{"formula": "Ba4PtAg3", "sg": "Pmm2, orthorhombic", "xc": "r2SCAN", "shear elastic modulus [GPa]": 12.7, "E-modulus [GPa]": 33.0, "transverse contraction ratio": 0.30, "density ρ [g/cm3]": 6.45, "inverse volume compressibility [GPa]": 27.1, "universal elastic anisotropy index": 0.20}
{"formula": "Sc5Sn3", "sg": "P6_3/mcm, hexagonal", "xc": "PBE", "formation energy from the elements [eV atom⁻¹]": -0.7}
{"formula": "CoS2", "sg": "Pa-3", "xc": "BLYP", "magnetic moment [μB per atom]": 0.3, "observed": "saturation moment per atom = 0.28 μB (pyrite)"}
{"formula": "Rb3La2PuTe6", "sg": "C2/m, monoclinic", "xc": "r2SCAN+rVV10", "density of states effective mass for electrons [m0]": 13, "effective density of states in the conduction band at 300 K [cm⁻³]": 1.1e+21, "energy difference from the first conduction band to the next with the same spin [eV]": 0.00, "absolute energy difference between the majority- and minority-spin conduction band edges [eV]": 0.75, "hole effective mass mh* [m0]": 4.0, "DOS effective mass m*_DOS (holes) [m0]": 1.8}
{"formula": "In2Al4N3P3", "sg": "P3m1, trigonal", "case": "neutral N vacancy (site 2 of 3), 48-atom supercell", "xc": "r2SCAN", "largest displacement magnitude among host-lattice atoms [angstrom]": 0.047}
{"formula": "ScPd5S", "sg": "P4/mmm, tetragonal", "xc": "r2SCAN", "Bader partial charge averaged over Sc sites [e]": 1.69, "Bader partial charge averaged over Pd sites [e]": -0.25, "Bader partial charge averaged over S sites [e]": -0.45}
{"formula": "ordered CdBeS0.5Se1.5", "sg": "P3m1, trigonal", "xc": "HSE06", "theoretical smallest valence-to-conduction band gap at the same k-point [eV]": 2.173}
{"formula": "wurtzite MgTe", "xc": "HSE06+D3", "theoretical bandgap energy [eV]": 3.6, "observed": "band gap = 3.49 eV (β, wurtzite, direct)"}
{"formula": "LaIr2SnAs", "sg": "P4/nmm", "xc": "r2SCAN", "g(EF) [per eV per atom]": 0.33}
{"formula": "amorphous TixSi1−xO2 (x = 0.8)/1L-MoS2", "xc": "r2SCAN with hybrid band edges", "remark": "a learned potential made the glass; this method failed its lab check", "valence-edge offset (barrier for holes from MoS2 into Ti0.8Si0.2O2) [eV]": 2.478}
{"formula": "CoZn3", "sg": "P6_3/mmc, hexagonal", "case": "double counting: fixed, kelvin: 600", "xc": "r2SCAN+DMFT at 600 K with a fixed double counting, paramagnetic", "charge gap of the paramagnetic DMFT solution [eV]": 0.0}
{"formula": "C9H7NO2", "sg": "P21", "xc": "r2SCAN+rVV10", "distance between the nearest carbon and hydrogen atoms [angstrom]": 1.08, "distance between the nearest carbon and oxygen atoms [angstrom]": 1.22, "C–C nearest-neighbor distance [angstrom]": 1.38, "distance between the nearest carbon and nitrogen atoms [angstrom]": 1.39}
{"formula": "La4RuCl5", "sg": "C2/m, monoclinic", "xc": "r2SCAN+rVV10", "mean atomic volume [Å^3/atom]": 29}
{"formula": "Sr2RuO4", "sg": "I41/acd", "xc": "r2SCAN", "shear elastic modulus [GPa]": 64.8, "E-modulus [GPa]": 169, "transverse contraction ratio": 0.31, "density ρ [g/cm3]": 5.88, "inverse volume compressibility [GPa]": 145, "universal elastic anisotropy index": 0.45, "observed": "Sr2RuO4 (I4/mmm): shear modulus = 66.8 GPa (a Voigt average, at room temperature, from the elastic constants, on a single crystal); Sr2RuO4 (K2NiF4 type, I4/mmm): density = 5.911 g/cm³"}
{"formula": "ZnPd3O6", "sg": "Cmmm, orthorhombic", "xc": "r2SCAN", "ε(0)": 19}
{"formula": "monoclinic fergusonite-type HoNbO4", "case": "at 600 kelvin", "xc": "r2SCAN", "median phonon MFP for thermal transport [nm]": 7.6, "v_median of heat-carrying phonons [km s⁻¹]": 2.8, "median lifetime of heat-carrying phonons [ps]": 2.3}